formula & space group & case & measured & method & remark & volume per atom [Å³ per atom] \\
\hline
Ruddlesden–Popper Cs2SnI2Cl2 & I4/mmm & - & - & r2SCAN+rVV10 & - & 41.5 \\
intermetallic ZrPtSn & P6₃mc & - & - & r2SCAN meta-GGA & - & 20.6 \\
C₁₂H₁₂F₁₂ & P-1 & - & volume = 10.16 Å³/atom (293 K, diffraction) & r2SCAN+rVV10 & - & 9.1 \\
BaPdO₃ (barium palladium oxide) & P6₃mc & - & - & vdW-DF-C09 & - & 14.5 \\
Sn₆TeSe & Pmmm & 1 + 1 superlattice & - & DFT (PBEsol) & - & 27.9 \\
KAgO₂ (potassium silver oxide) & Pmmm & - & - & DFT (PBEsol) & - & 15.5 \\
IrPtNi₂Si₅ (iridium platinum nickel silicide) & Imm2 & - & - & N12 & - & 13.9 \\
SiGe & Imm2 & - & - & LC-ωPBE & - & 20.5 \\
TaNb3S6 & P6322 & - & - & r2SCAN meta-GGA & - & 18.3 \\
ZrVCoSi₂ (zirconium vanadium cobalt silicide) & I-4m2 & - & - & SevenNet-0 (machine-learned potential) & - & 14.6 \\
intermetallic TaMoCo₆ & P-6m2 & - & - & SevenNet-0 (machine-learned potential) & - & 11.8 \\
intermetallic FePt₅ & Cmmm & - & - & PET-OMat-S (machine-learned potential) & - & 15.1 \\
intermetallic VMnZn & I4mm & - & - & optB88-vdW & - & 12.7 \\
columbite-type MgNb₂O₆ & - & - & volume = 11.31 Å³/atom (diffraction) & HSE06 hybrid DFT & - & 11.3 \\
rhombohedral PbNb2O6 & R3m & - & volume = 13.62 Å³/atom (diffraction) & r2SCANh & - & 13.7 \\
GdDyS₂Br₂ & Pmm2 & - & - & r2SCAN+rVV10 & - & 29.3 \\
CH5NO2 & Pc & - & - & rVV10 & doubtful: two programs disagree under rVV10 & 8.8 \\
Y₇BiP₅ (yttrium bismuth phosphide) & Cmcm & - & - & r2SCAN+rVV10 & - & 24.6 \\
intermetallic LaPt₃Cu₂ & P6/mmm & - & - & r2SCAN+rVV10 & - & 17.1 \\
Ag₂Cu₂F₅ (silver copper fluoride) & Cm & - & - & r2SCAN meta-GGA & - & 13.1 \\
RbAlS₂ (rubidium aluminum sulfide) & Ama2 & - & - & r2SCAN meta-GGA & - & 31.7 \\
Sc₄SbAs₃ & Pm-3m & - & - & PET-OMAD-S (machine-learned potential) & - & 21.1 \\
D03 Fe3Ga & Fm-3m & - & Fe3Ga (Pm-3m): volume = 12.67 Å³/atom (diffraction) & DFT (PBEsol) & doubtful & 11.4 \\
Na₄Be₄AsP₃ & I4mm & at 9 GPa & - & DFT (PBEsol) & - & 14.0 \\